tetragonal CrFePt₂ [I4̄m2] by DFT-r2SCAN => energy above hull (E_hull) 82 meV per atom, cohesive energy E_c 5.21 eV per atom, density of states at the Fermi level 0.66 per eV per atom, γ_band 6.20 mJ/(mol K²), calculated density 14.51 g/cm³, formation energy with SOC -0.315 eV per atom
tetragonal FeLa₂Mn₃Si₄ [P4̄m2] by DFT-r2SCAN => energy above hull (E_hull) 12 meV per atom, cohesive energy E_c 4.68 eV per atom, density of states at the Fermi level 0.27 per eV per atom, γ_band 6.4 mJ/(mol K²), calculated density 5.65 g/cm³
hexagonal Rh₃Sn [P6₃/mmc] by r2SCAN, harmonic, at constant volume => lattice specific heat at 298 K in the harmonic approximation (r2SCAN) 95.2 J/(mol K)
tetragonal CoGa₈Sm₂ [P4/mmm] by DFT-r2SCAN => energy above hull (E_hull) 42 meV per atom, density of states at the Fermi level 0.35 per eV per atom, γ_band 9.1 mJ/(mol K²), calculated density 7.58 g/cm³
LuSi2NbO8 [I-4m2] by DFT-PBEsol => wavenumber of the lowest-lying optical phonon at the Brillouin zone centre (negative if imaginary) 117.0 cm^-1, ⟨ε_∞⟩ 4.543, orientation-averaged linear thermal expansion coefficient α_L(300 K) 2.850 ppm/°C, mean Gruneisen parameter ⟨γ⟩ (300 K) 0.698, constant-pressure heat capacity at 300 K 203.5 J/(mol K), entropy at 298.15 K 181.9 J/(mol K)
monoclinic Ca₂In₂Mg₃ [C2/m] by DFT-r2SCAN => energy above hull (E_hull) 62 meV per atom, cohesive energy E_c 2.31 eV per atom, density of states at the Fermi level 0.39 per eV per atom, γ_band 6.51 mJ/(mol K²), calculated density 3.28 g/cm³
trigonal O₉RuSr₃Ti₂ [P3̄m1] by DFT-r2SCAN => energy above hull (E_hull) 0.0 meV per atom, cohesive energy E_c 6.10 eV per atom, density of states at the Fermi level 0.17 per eV per atom, γ_band 6.1 mJ/(mol K²), calculated density 5.58 g/cm³
ZrMnCo2Ir2Al2 [P-4m2] by DFT-r2SCAN => energy above hull (E_hull) 6 meV per atom, cohesive energy E_c 5.68 eV per atom, density of states at the Fermi level 0.18 per eV per atom, γ_band 3.44 mJ/(mol K²), calculated density 10.5 g/cm³, formation energy with SOC -0.701 eV per atom
orthorhombic CoTi₂ [Cmcm] by DFT-r2SCAN => energy above hull (E_hull) 43 meV per atom, cohesive energy E_c 4.93 eV per atom, density of states at the Fermi level 0.81 per eV per atom, γ_band 5.76 mJ/(mol K²), calculated density 5.91 g/cm³ [experiment: CoTi2 (Fd-3m): Sommerfeld coefficient 5.85 mJ/(mol K²) (by heat capacity, on a single crystal)]
Pd2Si [I4/mmm] by DFT-r2SCAN => energy above hull (E_hull) 61 meV per atom, cohesive energy E_c 4.91 eV per atom, density of states at the Fermi level 0.36 per eV per atom, γ_band 2.52 mJ/(mol K²), calculated density 8.71 g/cm³ [experiment: Pd2Si (P-62m): Sommerfeld coefficient 1.659 mJ/(mol K²) (low-temperature specific heat), density 9.59 g/cm³]
orthorhombic Hf₃NiSb₇ [Pnma] by DFT-r2SCAN => energy above hull (E_hull) 28 meV per atom, cohesive energy E_c 4.20 eV per atom, density of states at the Fermi level 0.27 per eV per atom, γ_band 6.9 mJ/(mol K²), calculated density 9.69 g/cm³, formation energy with SOC -0.426 eV per atom
tetragonal AgSe₅Sn₄ [I4/m] by r2SCAN+rVV10 => energy above hull (E_hull) 35 meV per atom, cohesive energy E_c 3.45 eV per atom, density of states at the Fermi level 0.29 per eV per atom, γ_band 6.8 mJ/(mol K²), calculated density 6.46 g/cm³, formation energy with SOC -0.385 eV per atom
orthorhombic HfMn₆Ta₅ [Cmmm] by PBEsol+DMFT => linear specific heat coefficient γ 21.97 mJ/(mol K²)
La2MgPt4Zn3 [P-4m2] by DFT-r2SCAN => energy above hull (E_hull) 40 meV per atom, cohesive energy E_c 4.57 eV per atom, density of states at the Fermi level 0.41 per eV per atom, γ_band 9.7 mJ/(mol K²), calculated density 10.86 g/cm³, formation energy with SOC -0.872 eV per atom
monoclinic CaTe₃Zn₂ [Cc] by r2SCAN+rVV10, harmonic => first phonon band gap edge ratio from r2SCAN (upper/lower, 1 when there is no gap) 1.11, zero-point energy E_ZP from r2SCAN phonons 22.6 meV per atom, vibrational contribution to the entropy at 298 K using the r²SCAN functional 261.6 J/(mol K)
Zr5CuBi3 [P63/mcm] by DFT-r2SCAN => C_v(50 K) 83.7 J/(mol K), C_v(100 K) 164.7 J/(mol K), C_v(200 K) 206.1 J/(mol K), C_v(298 K) 216.0 J/(mol K), C_v(600 K) 222.3 J/(mol K), C_v(1000 K) 224.1 J/(mol K)